{"formula": "MgHgSn2P4", "sg": "I-4", "xc": "r²SCAN and r²SCAN+rVV10", "largest linear electro-optic coefficient [pm/V]": 4.29, "maximum electro-optic figure of merit n³r [pm/V]": 146, "maximum electro-optic figure of merit n³r/ε (ε along the field) [pm/V]": 10.6}
{"formula": "Li4MnV3O8", "sg": "C2/m", "xc": "r²SCAN+U shifted to the HSE06 gap", "a-axis refractive index at 589 nm": 1.97, "RI (λ = 589 nm, ⊥ ab plane)": 2.20, "nb(589 nm)": 2.53}
{"formula": "BaCo(SeO4)2", "sg": "R-3", "xc": "r²SCAN+U", "bulk modulus [GPa]": 54}
{"formula": "Cs2LiBiF6", "sg": "Fm-3m", "xc": "r²SCAN + spin-orbit coupling", "valence-band spin splitting [meV]": 0.00, "k-linear spin-splitting coefficient of the valence band [eV Å]": 0.00, "spin-orbit split-off energy of the conduction band [eV]": 1.71, "spin-splitting energy ΔE (CB) [meV]": 0.00, "CB spin-splitting coefficient α [eV Å]": 0.00}
{"formula": "ZrTiSb", "sg": "Pnma", "xc": "DFT-r2SCAN", "N(EF) [per eV per atom]": 0.50}
{"formula": "WMo2S3Te3", "sg": "Cm", "case": "2D form, 2 ML", "xc": "PET-OMat-S+D3(BJ) (machine-learned potential)", "cleavage energy [J/m²]": 0.7}
{"formula": "Na3ReO4(OH)2", "sg": "P2_1/m", "xc": "DFT-r2SCAN", "r2SCAN band gap without spin-orbit coupling [eV]": 3.20}
{"formula": "Sr3SbO6", "sg": "R-3", "xc": "DFT-HSE06", "calculated smallest direct gap [eV]": 0.66}
{"formula": "ZnAlON", "sg": "Pmc2_1", "xc": "DD-r²SCANH with spin-orbit coupling", "DD-r2SCANH minimum direct gap minus fundamental gap [eV]": 0.44}
{"formula": "Nb5Al2C3", "sg": "R-3m", "xc": "DFT-r2SCAN", "crystallographic density Dx [g/cm3]": 6.63, "decomposition energy ΔEd (compound minus competing phases) [meV per atom]": 1, "cohesive energy (E_coh) [eV atom⁻¹]": 6.84, "density of states at the Fermi level [per eV per atom]": 0.29}
{"formula": "LiInSiO4", "sg": "Pnma", "case": "electrons as charge carriers", "xc": "HSE06 + spin-orbit coupling", "peak thermoelectric power factor per relaxation time at 300 K [×10¹⁰ W/(m K² s)]": 2.7, "peak thermoelectric power factor per relaxation time at 600 K [×10¹⁰ W/(m K² s)]": 7.5, "peak thermoelectric power factor per relaxation time at 900 K [×10¹⁰ W/(m K² s)]": 14}
{"formula": "LaSc2Cu4Al", "sg": "R-3m", "xc": "DFT-r2SCAN", "number of electrons in occupied 3d states per Cu atom": 9.7, "DOS-weighted average of E − EF over occupied Cu 3d states [eV]": -3.43, "number of electrons in occupied 3p states per Al atom": 2.9, "DOS-weighted average of E − EF over occupied Al 3p states [eV]": -3.08}
{"formula": "Li2CuMgF6", "sg": "P1", "xc": "DFT-r2SCAN", "net magnetic moment μ [μB/atom]": 0.1}
{"formula": "MgSn2O5", "sg": "Cmcm", "case": "F on O's site, site 8f at 0 0.05 0.12, in the growth that favours it most", "xc": "r²SCAN with HSE06 band edges", "defect formation energy at mid-gap [eV]": -0.65}
{"formula": "Y3Co7Si2", "sg": "R-3m", "xc": "DFT-r2SCAN", "mean Bader charge on yttrium atoms [e]": 1.56, "mean Bader charge on cobalt atoms [e]": -0.63, "mean Bader charge on silicon atoms [e]": -0.12}
{"formula": "langasite-type Ca3Al3NbSi2O14", "case": "vacancy on the silicon sublattice (V_Si)", "xc": "r²SCAN with HSE06 band edges", "remark": "further charges may be stable", "number of unpaired electrons per defect of charge 0": 0.00, "number of unpaired electrons per defect of charge -1": 1, "number of unpaired electrons per defect of charge -2": 0.00, "number of unpaired electrons per defect of charge -3": 1, "number of unpaired electrons per defect of charge -4": 0.00}
{"formula": "NiRh4ZnAl2", "sg": "P4/mmm", "xc": "DFT-r2SCAN", "unscreened Drude ħω_p [eV]": 4.46, "minimum Drude plasma frequency over polarization directions [eV]": 4.41, "lowest plasmon energy ħω_pl [eV]": 19.80, "LSPR quality factor −ε′/ε″ (λ = 633 nm)": 0.09, "solar absorptance of an opaque sample [%]": 41, "visible light transmittance of a 10 nm film [%]": 20}
{"formula": "Li4CuCo5O12", "sg": "C2/m", "xc": "r²SCAN+U", "remark": "One compound that might be among its lowest competing phases, Cu5Co19O32 (structure by analogy, space group R3m, with 56 atoms in its primitive cell), went uncalculated, so the energy above the hull may be too low", "E above hull [meV per atom]": 67}
{"formula": "K5SnSb3", "sg": "P21/c", "xc": "r²SCAN+rVV10", "ΔE(VB1–VB2) [eV]": 0.00}
{"formula": "C12H12N2O2S", "sg": "P-1", "xc": "r²SCAN+rVV10", "elastic constant C24 [GPa]": 2.0, "elastic constant C25 [GPa]": -0.4, "elastic constant C26 [GPa]": 5.6, "elastic constant C34 [GPa]": 7.5, "elastic constant C35 [GPa]": 7.9, "elastic constant C36 [GPa]": 3.3}
{"formula": "Fe5B6", "sg": "Cmmm", "xc": "DFT-r2SCAN", "largest atomic magnetic moment [Bohr magnetons]": 1.90, "magnetic polarization J [T]": 1.22, "abs((N_↑ − N_↓)/(N_↑ + N_↓)) at EF [%]": 44, "FM stabilisation energy against the most favourable competing order [meV per magnetic atom]": 7}
{"formula": "BaFe4O7", "sg": "P6_3/m", "case": "temp. 600 K", "xc": "r²SCAN+U", "lattice contribution to the thermal conductivity [W/m·K]": 2.3, "isotopically pure lattice thermal conductivity [W/m·K]": 2.3, "lattice contribution to the thermal conductivity with 100 nm grains [W/m·K]": 1.9, "thermal diffusivity of the lattice [mm²/s]": 0.78, "isochoric volumetric heat capacity [MJ/(m³ K)]": 2.91, "heat-capacity-weighted mean anharmonic linewidth relative to frequency (%)": 5.7}
{"formula": "Rb8Sb2Se", "sg": "Immm", "xc": "r²SCAN+rVV10", "E_form [eV atom⁻¹]": -0.7}
{"formula": "Ca2RhIr3Si4", "sg": "P-4m2", "xc": "DFT-r2SCAN", "volume-specific absorption cross-section σ_abs/V of a small sphere in H₂O (400–700 nm) [μm²/μm³]": 21, "volume-specific absorption cross-section σ_abs/V of a small sphere in H₂O (700–1350 nm) [μm²/μm³]": 5.3}
{"formula": "Na2ThNpN4", "sg": "P2/m", "case": "237Np Mössbauer spectrum", "xc": "DFT-r2SCAN", "chemical isomer shift of neptunium with respect to NpAl2 [mm/s]": -44}
{"formula": "MgPt6Bi", "sg": "P4/mmm", "xc": "DFT-r2SCAN", "elastic shear modulus [GPa]": 59.7, "Young's modulus [GPa]": 163, "lateral contraction ratio ν": 0.36, "crystallographic density Dx [g/cm3]": 17.8, "bulk modulus (K) [GPa]": 196, "universal anisotropic index": 0.17}
{"formula": "Hf2Zr2CN3", "sg": "P3m1", "case": "at 3 GPa", "xc": "DFT-r2SCAN", "cell parameter a [Å]": 3.172, "cell length c [Å]": 10.94, "crystallographic density Dx [g/cm3]": 10.34, "mean nearest-neighbor separation [Å]": 2.263, "shortest Zr nearest-neighbour distance [Å]": 2.267, "longest Zr–neighbour distance in the first coordination sphere [Å]": 2.338}
{"formula": "Ag8Cu8Hg7NiGe8S32", "sg": "C2", "xc": "DFT-r2SCAN", "bulk modulus [GPa]": 69}
{"formula": "rock salt cadmium sulphide", "sg": "Fm-3m", "case": "+3.6% biaxial strain parallel to (111)", "xc": "DFT (LDA)", "atomic volume [Å^3/atom]": 20, "observed": "unstrained CdS (F-43m): volume 24.81 Å³/atom (diffraction)"}
{"formula": "Al2GeS", "sg": "I-42d", "xc": "DFT-HSE06", "calculated smallest direct gap [eV]": 2.13, "calculated band gap including spin-orbit coupling [eV]": 1.76, "crystallographic density Dx [g/cm3]": 3.00, "decomposition energy ΔEd (compound minus competing phases) [meV per atom]": 47}
{"formula": "V2O3(OH)2", "sg": "C2/m", "case": "(20-1) surface, ending in half a plane of O over H", "xc": "r²SCAN+U+rVV10", "directionally averaged tensile surface stress [N/m]": 2.0}
{"formula": "InOF", "sg": "Fddd", "xc": "DFT-r2SCAN", "electric field gradient Vzz at In [×10²¹ V/m²]": 11.5, "In quadrupolar asymmetry parameter ηQ": 0.80, "In NQCC (absolute value) [MHz]": 214, "frequency of the uppermost In NQR line [MHz]": 33.7, "electric field gradient Vzz at O [×10²¹ V/m²]": -1.26, "O quadrupolar asymmetry parameter ηQ": 0.35}